Simulation summary

When B_Si substitutional defect at the interface of beta-Si3N4 on Si(111) (1.95×10¹⁴ atoms/cm²) is calculated with hybrid DFT (HSE06) (remark: another sort of site lies lower; a nearly equal site gives another shift; an idealized interface; this method failed its lab check), the energy relative to the main interface site (in place of Si, in the interior of Si) is 0.14 eV, the energy relative to the main interface site (in place of Si, in the third atomic layer of Si) is 0.00 eV, the energy relative to the main interface site (in place of Si, in the second atomic layer of Si) is 0.01 eV and the energy relative to the main interface site (in place of Si, in the interior of β-Si3N4) is 1.97 eV.
We ran DFT (r2SCAN) on a random alloy of Sc0.233Hf0.767N (Fm-3m) and found that its formation energy is -2.0 eV/atom.
When Co2Si3 (Pcca) is calculated with PBEsol+DMFT at 600 K with a fixed double counting, the magnetic ions' share of the states at the poorer edge of the gap by DMFT, taken as 0 if there is no gap or a wide band sets it is 0.00 %.
When a-Ge0.38Te0.32Ga0.3 is calculated with r²SCAN+rVV10 (remark: a learned potential made the glass; this method failed its lab check; its conductivities tend to be low), the Allen-Feldman thermal conductivity at 300 K is 0.225 W/(m K) and the thermal diffusivity at 300 K is 0.156 mm²/s.
When Cu(NH3)2Br (C2/c) is calculated with r²SCAN+rVV10, the bulk over shear modulus is 2.82, the longitudinal sound speed is 2.96 km/s, the transverse sound speed is 1.45 km/s, the mean sound speed is 1.63 km/s, the Debye temperature is 219 K and the minimum lattice thermal conductivity is 0.67 W/(m K).
We ran LMBJ on Cd substituting for Zn in BeZn3S4 (P-43m) (1 in 12) and found that its calculated widest gap near the Fermi level is 4.093 eV and its calculated gap between filled and empty levels is 4.093 eV.
We ran HSEsol on CaSiN2 (Pbca) and found that its volume is 12 Å³/atom. In experiments on it, the volume is 12.11 Å³/atom (150 K, diffraction).
We ran DFT (r2SCAN) on lithium gallium nitride (Li3GaN2) (Ia-3) and found that its mean surface energy of the equilibrium shape is 0.95 J/m², its flatness of the equilibrium shape is 1, its elongation of the equilibrium shape is 1 and its formation energy of a 5 nm particle is -0.580 eV per atom.
We ran MACE-MPA-0 (machine-learned potential) on CaCo2O3 (Cmmm) (remark: doubtful: the cell is unstable against strain in DFT) and found that its shear modulus (Hill average) is 34.90 GPa, its Young's modulus (Hill average) is 90.21 GPa, its Poisson's ratio (Hill average) is 0.292, its longitudinal speed of sound in a polycrystal is 5.125 km/s, its transverse speed of sound in a polycrystal is 2.775 km/s and its elastic Debye temperature is 396.4 K.
When the (131) surface of CaPrGe3 (Cmcm) is calculated with DFT (r2SCAN), the work function is 3.6 eV.
We ran r²SCAN+rVV10 on Rb2YPuS4 (P2/m) and found that its electrons per atom (filled shells, S 3p) is 4.8 and its band centre from the valence band top (filled shells, S 3p) is -2.86 eV.
We ran r²SCAN+U+rVV10 on YCrF6 (C2/m) and found that its layer electron affinity is 3.93 eV, its layer net moment is 3 μB per formula unit, its layer thickness between outermost nuclei is 2.54 Å, its layer spacing in the crystal is 3.89 Å and its shortest contact between layers is 2.68 Å.
When Ag2BiAlS4 (Pmn21) is calculated with DFT (r2SCAN), the highest polar longitudinal frequency is 482 cm-1.
We ran DFT (r2SCAN) on Ca2Au5Ga3 (Cmc21) and found that its nearest neighbours (Au–Ga) is 2.55 Å and its nearest neighbours (Ca–Au) is 2.94 Å.
When Ag2BeSiS4 (I-4) is calculated with DFT (r2SCAN), the lattice thermal conductivity in its best direction at 300 K by the Boltzmann equation in r2SCAN is 1.48 W/(m K).
We ran DFT (r2SCAN) on YSc2S3 (P-3m1) and found that its formation energy is -2.1 eV/atom.
We ran r²SCAN+rVV10 on a film of rhombohedral PdCoO2 (01-12) on orthorhombic SrN6 (011) and found that its shortest distance across is 1.97 Å and its interface dipole is 0.23 eV.
When AgZn3InSe5 (P1) is calculated with DFT-PBEsol, the density is 5.584 g/cm³, the mean distance to the nearest neighbour is 2.463 Å, the lattice constant a is 6.706 Å, the lattice constant b is 7.064 Å, the lattice constant c is 10.80 Å and the mean distance from the Se site to its 4 nearest neighbours is 2.508 Å.
When Sc3InO (Pm-3m) is calculated with MACE-MPA-0 (machine-learned potential), the longitudinal speed of sound in a polycrystal is 5.947 km/s, the transverse speed of sound in a polycrystal is 3.513 km/s and the elastic Debye temperature is 442.5 K.
When Y4IrAg (F-43m) is calculated with DFT (r2SCAN), the states at the Fermi level is 0.96 per eV per atom.
We ran PBEsol+DMFT at 600 K with a fixed double counting on Sc2VCr2Ge4 (Pnma) (double counting: fixed, bands: pbesol, kelvin: 600) and found that its magnetic ions' share of the states at the poorer edge of the gap by DMFT, taken as 0 if there is no gap or a wide band sets it is 0.00 %.
We ran DFT (r2SCAN) on HfZrRu2 (Fm-3m) and found that its plasma frequency is 4.06 eV, its rms Fermi velocity is 7.32 ×10⁵ m/s and its resistivity times mean free path is 22.7 ×10⁻¹⁶ Ω m².
We ran DFT (r2SCAN) on interstitial gold (Au_i) diffusion in α-quartz silicon dioxide (charge state +1) (remark: this method missed its lab check) and found that its migration barrier (along [0 0 1]) is 0.33 eV.
We ran r²SCAN+rVV10 on RbCuHg2I6 (P1) and found that its energy above hull is 43 meV/atom, its cohesive energy is 2.06 eV/atom, its density is 5.31 g/cm³ and its formation energy with spin-orbit coupling is -0.538 eV/atom.
When Rb2IBrF2 (Cmcm) is calculated with HISS, the hole mass (harmonic mean over directions) is 1.511 m_e, the shear modulus (Hill average) is 5.69 GPa, the Young's modulus (Hill average) is 15.27 GPa, the highest zone-centre vibration of the computed cell is 264.9 cm⁻¹, the energy of mixing from RbBrF and RbIF in the I4/mmm structure is -18.51 meV/atom and the Poisson's ratio (Hill average) is 0.342.
We ran r²SCAN+rVV10 on Ba8Bi4OF2 (I4/mmm) and found that its electrons per atom (filled shells, Ba 5p) is 5.9, its band centre from the valence band top (filled shells, Ba 5p) is -13.72 eV, its electrons per atom (filled shells, Bi 6s) is 1.8, its band centre from the valence band top (filled shells, Bi 6s) is -9.52 eV, its electrons per atom (filled shells, Bi 6p) is 4.9 and its band centre from the valence band top (filled shells, Bi 6p) is -1.01 eV.
We ran r²SCAN+rVV10 shifted to the HSE06 gap on K2ZrI6 (R-3) and found that its refractive index at long wavelengths is 2.13, its electronic permittivity is 4.54, its refractive index at 589 nm is 2.34, its birefringence at long wavelengths is 0.023, its birefringence at 589 nm is 0.065 and its onset of direct absorption at 1 per μm is 2.76 eV.
We ran hybrid DFT (HSE06) on Sr2Ag4BiSb3 (P-4m2) and found that its calculated band gap with spin-orbit coupling is 0.00 eV.
When a film of monoclinic Lu2WO6 (101) on tetragonal KAlF4 (001) is calculated with r²SCAN+rVV10, the work of separation is 0.270 J/m², the shortest distance across is 2.67 Å and the interface dipole is 0.685 eV.
When GaGeAsSe (P3m1) is calculated with r²SCAN and r²SCAN+rVV10, the refractive indices for light polarised (across c) is 3.155 and the refractive indices for light polarised (along c) is 2.739.
When Fe0.65B0.25Si0.1 metallic glass is calculated with DFT (r2SCAN) (remark: a learned potential made the glass), the harmonic heat capacity (100 K) is 0.234 J/(g K), the harmonic heat capacity (150 K) is 0.345 J/(g K), the harmonic heat capacity (200 K) is 0.417 J/(g K), the harmonic heat capacity (250 K) is 0.464 J/(g K), the harmonic heat capacity (300 K) is 0.496 J/(g K) and the harmonic heat capacity (400 K) is 0.534 J/(g K).
When KHgCo2Cl8 (P-1) is calculated with hybrid DFT (HSE06), the calculated band gap is 0.3 eV.